Calculated properties

Compound, Space group, Theory, Result, measured
Tl2MoF5, C2/c, r2SCAN+U, largest spin moment within a sphere 1.73 μB; mean spin splitting in the top 1 eV of filled states 0.034 eV; mean spin splitting in the bottom 1 eV of empty states 0.021 eV; best other order less best altermagnet 0.0 meV per magnetic atom, -
BiCmO2Cl2, P4mm, DFT-r2SCAN, largest spin moment within a sphere 6.42 μB, -
Ba6Sr3Zn, P2_1/m, DFT-r2SCAN, largest spin moment within a sphere 0.14 μB, -
Ba2FeScAsO3, P4/nmm, DFT-r2SCAN, largest spin moment within a sphere 2.98 μB, -
MnRu5Si4, P4/mmm, DFT-r2SCAN, largest spin moment within a sphere 3.66 μB, -
Tl2NpI4Br2, C2/m, r2SCAN+U, largest spin moment within a sphere 3.04 μB, -
BiRhRuO6, P4_2nm, DFT-r2SCAN, largest spin moment within a sphere 1.04 μB; best other order less best altermagnet -17 meV per magnetic atom, -
KNa2NiO2, P2_1/c, DFT-r2SCAN, largest spin moment within a sphere 0.83 μB; best other order less best altermagnet -1.8 meV per magnetic atom, -
Rb2CoS2, Ibam, r2SCAN+rVV10, largest spin moment within a sphere 2.26 μB, -
Sr2TiPd3As4, P-4m2, DFT-r2SCAN, largest spin moment within a sphere 0.31 μB, -
Sr2MnIr3Ge4, P-4m2, DFT-r2SCAN, largest spin moment within a sphere 3.61 μB, -
CsFe(SeO4)2, P-3m1, r2SCAN+U, largest spin moment within a sphere 4.05 μB, -
Mg4TiIn5, P4/mmm, DFT-r2SCAN, largest spin moment within a sphere 1.03 μB, -
Ti6PdAl3, P21/m, DFT-r2SCAN, largest spin moment within a sphere 0.67 μB, -
CrNi2Pt9, P4/mmm, DFT-r2SCAN, largest spin moment within a sphere 3.15 μB, -
CuCrTe4, C2/m, r2SCAN+rVV10, largest spin moment within a sphere 3.06 μB, -
Rh2CrIn, Fm-3m, DFT-r2SCAN, largest spin moment within a sphere 3.16 μB, -
Ca3Fe2Mo2O12, P1, r2SCAN+U, largest spin moment within a sphere 3.94 μB, -
V5Se2S2, C2/m, DFT-r2SCAN, largest spin moment within a sphere 1.98 μB, -
gadolinium tetraboride, P4/mbm, DFT-r2SCAN, largest spin moment within a sphere 6.99 μB; best other order less best altermagnet -11 meV per magnetic atom, "ordered moment = 7.14 μB (for Gd, give or take 0.17, at 2.2 K, by spherical neutron polarimetry, on a single crystal)"
BaCaFeF7, P2/c, r2SCAN+U, largest spin moment within a sphere 4.02 μB; best other order less best altermagnet -1.2 meV per magnetic atom, -
CaFeRuAs2, I-4m2, DFT-r2SCAN, largest spin moment within a sphere 2.76 μB, -
K2Mn3I8, C2/m, r2SCAN+U+rVV10, largest spin moment within a sphere 4.62 μB, -
KNaFe2Br8, P-3, r2SCAN+U+rVV10, largest spin moment within a sphere 3.89 μB, -